DFT results

According to r2SCAN+U, B3Ba3FeO9 (space group R-3, #148) has a bulk modulus of 92 GPa.

At the r2SCAN+U level, MnO12V4 (space group P1, #1) shows a bulk modulus of 89 GPa.

At the r2SCAN+rVV10 level, rock-salt CaSe (space group Fm-3m) shows a bulk modulus of 54 GPa. Measurements on CaSe (Fm-3m) find a bulk modulus of 51 GPa (equation of state).

According to GGA-PBEsol, N2RbV (space group Fd-3m, #227) has a bulk modulus of 110 GPa.

At the r²SCAN level, Ca3CdO4 (space group Pmmn, #59) shows a bulk modulus of 98 GPa.

According to r2SCAN+rVV10, BiNNd2 (space group P4/nmm, #129) has a bulk modulus of 70 GPa.

At the r²SCAN level, CaRhTi (space group P4/nmm, #129) shows a bulk modulus of 59 GPa.

According to r²SCAN, Ba4HgPb2 (space group R-3m, #166) has a bulk modulus of 23 GPa.

At the PET-OMat-S (machine-learned potential) level, YZn2AlGa (space group P2221) shows a bulk modulus of 77 GPa.

According to r²SCAN, KMn4O8 (space group Cm) has a bulk modulus of 134 GPa.

According to r2SCAN+rVV10, Ag2CdS4Si (space group Pmn21, #31) has a bulk modulus of 64 GPa.

At the r²SCAN level, TiRhZn (space group P-3m1) shows a bulk modulus of 172 GPa.

At the r²SCAN level, PtRh8Y3 (space group R-3m, #166) shows a bulk modulus of 182 GPa.

At the PET-OMat-S (machine-learned potential) level, CrN5Ti3V (space group R3m, #160) shows a bulk modulus of 253 GPa.

At the PET-OMat-S (machine-learned potential) level, MgSeTe4Zn4 (space group Imm2, #44) shows a bulk modulus of 42 GPa.

According to r²SCAN, Al2Ge2O7 (space group C2/m, #12) (at 9 GPa) has a bulk modulus of 218 GPa.

At the r2SCAN+rVV10 level, AgS4TaTl2 (space group P21/c, #14) shows a bulk modulus of 31 GPa.

According to r²SCAN, CuS3O9 (space group Cc) has a bulk modulus of 36 GPa.

At the GGA-PBEsol level, NiAl5 (space group P-3m1) shows a bulk modulus of 98 GPa.

According to r²SCAN, LiO9P3Zn (space group P212121, #19) has a bulk modulus of 86 GPa.

At the r2SCAN+rVV10 level, As3BiLa6Te2 (space group C2/m, #12) shows a bulk modulus of 65 GPa.

According to r²SCAN, AlFe9La2 (space group Cmmm, #65) has a bulk modulus of 95 GPa.

At the r2SCAN+rVV10 level, C7H14O6 (space group C2, #5) shows a bulk modulus of 18 GPa.

According to r²SCAN, IrNiO4 (space group I41md, #109) has a bulk modulus of 227 GPa.

According to r²SCAN, Ba3Ir2MgO9 (space group P63/mmc, #194) has a bulk modulus of 121 GPa.

According to r²SCAN, Cu2IrZn5 (space group I4/mmm, #139) has a bulk modulus of 150 GPa.

According to rigid-ion Morse (force field), Sr2SiO4 (space group Fddd) has a bulk modulus of 70 GPa.

At the r²SCAN level, As2Ca2Cl2MgZn (space group P3m1, #156) shows a bulk modulus of 22 GPa.

According to r²SCAN, HfLi2S3 (space group C2/m, #12) has a bulk modulus of 52 GPa.

According to SevenNet-0 (machine-learned potential), Co2MnNi2Pt5 (space group P2/m, #10) has a bulk modulus of 184 GPa.

At the r²SCAN level, CaYRh4Ge4 (space group P4/mmm) shows a bulk modulus of 128 GPa.

At the r2SCAN+rVV10 level, chalcopyrite LiInSe2 (space group I-42d) shows a bulk modulus of 36 GPa.